compound	space group	system	lab value	theory	calculated Eg [eV]
β-As2Te3	R-3m	-	As2Te3 (monoclinic, C2/m): band gap 1.0 eV (0 K)	HSE06 hybrid DFT	0.52
V4O7F5	P1, No. 1	-	-	r2SCAN+U	1.46
NbIr3	Pm-3m	+1% uniaxial strain along [111]	-	HSE06 hybrid DFT	0.00
Au2Cl13 (gold chloride)	P-1, No. 2	-	-	HSE06 hybrid DFT	0.09
Rb3Ag2MnCl9 (rubidium silver manganese chloride)	P-3m1, No. 164	-	-	r2SCAN+U+rVV10	0.00
CaCN2	P21/c	-	-	r2SCAN meta-GGA	4.49
YScGe2O7	C2	-	-	HSE06 hybrid DFT	6.02
Ti3Pt2PdZn2Al	Amm2	(010) surface, 12.8 Å film	-	HISS	0.00
InTe (indium telluride)	R3m, No. 160	-	InTe (tetragonal TlSe-type, I4/mcm): band gap 0.4 eV (77 K, scanning tunnelling spectroscopy)	HSE06 hybrid DFT	1.02
CsRbLiSb	P21/m	-	-	B3LYP	1.90
HfTe2S	P2_1/m, No. 11	-	-	HSE06+D3(BJ)	0.00
Y2NiIrSi4 (yttrium nickel iridium silicide)	Amm2, No. 38	-	-	r2SCAN meta-GGA	0.00
Ag2HgSnTe4 (silver mercury tin telluride)	I-42m, No. 121	-	-	HSE06 hybrid DFT	0.29
RhLiRbCsBr6	P3m1, No. 156	-	-	B3PW91	3.26
Mg6SnO8 (magnesium tin oxide)	Fm-3m, No. 225	biaxially strained by +1.5% in the (001) plane	-	r2SCAN0	6.61
Al3InP2Sb2	Cm, No. 8	-	-	HSE06 hybrid DFT	1.60
Zn-Sn compound ZnSn4	I4/mmm, No. 139	-	-	HSE06 hybrid DFT	0.00
MgCd2S3 (magnesium cadmium sulfide)	P-3m1, No. 164	-	-	HSE06 hybrid DFT	1.91
Hf-Zr-Ru compound HfZr2Ru3	P-3m1, No. 164	-	-	HSE06 hybrid DFT	0.00
Li2BiSbSe4	P2/m	-	-	HSE06 hybrid DFT	1.27
Sr6N3H2Cl	P-3m1, No. 164	-	-	HSE06 hybrid DFT	2.81
4Ha-TaSe2	-	-3% (0001) biaxial strain, out-of-plane dimension fixed	unstrained TaSe2 (2H, P63/mmc): band gap 0 eV (a metal, no gap)	HISS+SOC	0.00
α-WO3	P4/nmm, No. 129	-	WO3 (P21/c): band gap 2.8 eV (n-type)	HSE06 hybrid DFT	1.74
ordered Mg0.5Hg0.5Se	P-4m2, No. 115	-	-	r2SCAN+SOC	0.94
Sr4SbAsO	I4mm, No. 107	-	-	GW (G0W0 from r2SCAN)	2.25
K2InPuBr6	P21/c	-	-	HSE06 hybrid DFT	2.60
tetragonal ZrO2	-	-	band gap 5.8 eV (tetragonal)	MS-PBEl	4.45
CdZn4Se2Te3	R3m	-2% uniaxial strain along [1-100]	-	r2SCAN+D4	0.59
PtF3 (platinum fluoride)	R-3, No. 148	-	-	HSE06 hybrid DFT	2.45
TiTa3O6 (titanium tantalum oxide)	R-3, No. 148	-	-	GW (G0W0 from r2SCAN)	1.17
PbAg2SnS4	I222	-	-	DFT-LDA	0.43
Pd6ZnSi (palladium zinc silicide)	I4/mmm, No. 139	(100) slab, 6.1 Å thick film	-	r2SCAN+rVV10	0.00